* gamma-CuCl: r2SCAN cell volume per atom 19.2 Å^3/atom [observed: volume 19.90 Å³/atom (diffraction)]
* Zn2MgS3 in Cmc21: r²SCANh cell volume per atom 20.6 Å^3/atom
* C7H11N3O2S in P-1: r²SCAN+rVV10 E above hull 194 meV per atom, E_coh per atom 4.53 eV atom⁻¹, theoretical density 1.57 g/cm3
* amorphous Ti51Te49 oxide: r²SCAN+rVV10 (remark: a learned potential made the glass) harmonic specific heat at 100 K 0.203 kJ/(kg K), harmonic specific heat at 150 K 0.301 kJ/(kg K), harmonic specific heat at 200 K 0.376 kJ/(kg K), harmonic specific heat at 250 K 0.433 kJ/(kg K), harmonic specific heat at 300 K 0.475 kJ/(kg K), harmonic specific heat at 400 K 0.529 kJ/(kg K)
* WTiN2 in P4/mmm, inner-shell 4f electrons of W atoms, reference: tungsten, in space group 229: r2SCAN binding energy below the Fermi energy 32.41 eV, BE shift 1.01 eV, ΔBE (initial-state contribution) 1.51 eV, final-state contribution to the CLS -0.51 eV
* C2H5K2NO5S2 in P21/c: r²SCAN+rVV10 E above hull 79 meV per atom, E_coh per atom 4.26 eV atom⁻¹, theoretical density 2.12 g/cm3
* Na2RbCsSe2 in P4mm, neutral Na antisite on the Rb site, relative to the pure elements, supercell of 24 atoms: AM05 (remark: doubtful: it includes the strain energy of another functional's geometry) E_f 0.58 eV
* IrRhFe3 in Cmcm: r2SCAN nearest-neighbour Fe–Fe distance 2.52 Å, minimum iron–iridium bond distance d_min 2.59 Å, minimum iron–rhodium bond distance d_min 2.59 Å
* Hg3AsF6 in P-31m: r²SCAN+rVV10 theoretical density 8.26 g/cm3, signed distance to the hull of all other phases (positive above) 14 meV per atom, E_coh per atom 2.79 eV atom⁻¹, density of states at the Fermi level 0.08 per eV per atom
* AlZnIr2 in P4/mmm: HSE06 C13 164.8 GPa, C33 369.8 GPa, C44 139.8 GPa, Poisson's ratio (Voigt–Reuss–Hill average) 0.273, aggregate compressional wave velocity VP 5.268 km/s, transverse sound velocity vt of the polycrystalline aggregate 2.943 km/s
* NaNdFeWO6 in P21: r2SCAN (remark: 4f moments left out; the magnetic order is undecided) magnetic moment 0.40 μB per atom
* Bi5SnS5 in C2/m: LDA cell volume per atom 26.8 Å^3/atom
* Fd-3m HfW2(111) on R-3 MgPSe3(0001): r²SCAN+rVV10 minimum interfacial distance 2.35 Å, interface dipole barrier -1.01 eV
* a-W73Si27 (at.%): r2SCAN (remark: a learned potential made the glass) density (d) 15.408 g/cm3, mean coordination 12.343, mean bond distance 2.800 Å, E_form 0.167 eV atom⁻¹
* MoW2Ta6 in C2/m: r2SCAN elastic stiffness constant C46 -5.3 GPa
* GaCs2H3P4O14 in P21/c: r2SCAN rigidity modulus 17.2 GPa, modulus of elasticity 43.4 GPa, negative ratio of transverse to axial strain 0.26, theoretical density 3.36 g/cm3, hydrostatic bulk modulus 28.8 GPa, A^U 0.83
* NiNa2CuO4 in P2/m: PBEsol+DMFT largest local d moment surviving at long times in the paramagnet 1.753 μ_B, largest instantaneous d-shell moment m_inst 1.815 μ_B
* La2Pd6GeB in R-3m: r2SCAN mean imaginary dielectric constant ε₂ due to interband transitions at wavelengths of 800 to 2500 nm 28
* ternary skutterudite Rh2Ge3Se3(11-20) surface, terminated by half a layer of Rh4Ge2Se2 over Ge2Se2: r2SCAN WF 4.61 eV
* Bi3ScAs4 in Pmn21: r²SCAN+rVV10 formation energy -0.34 eV atom⁻¹
* SrNiN3 in C2/m: r2SCAN max. polar LO freq. 1995 cm⁻¹
* Al5Cr2V2 in Immm, biaxial ε∥ = +2%, (001) plane: PBEsol D(E) averaged from about 0.2 eV below to about 0.2 eV above EF 0.763 states/eV per atom, spin polarisation in the vicinity of the Fermi level -3.69 %, maximum site-projected spin moment 1.293 μ_B, strain energy per atom 8.975 meV per atom, average in-plane normal stress (+ tensile, − compressive) 5.146 GPa
* SrBaP2O7 in Pnma: r2SCAN bulk modulus K 62 GPa
* NpCd2MgO6 in P21/c: HSE06 theoretical band gap 3.62 eV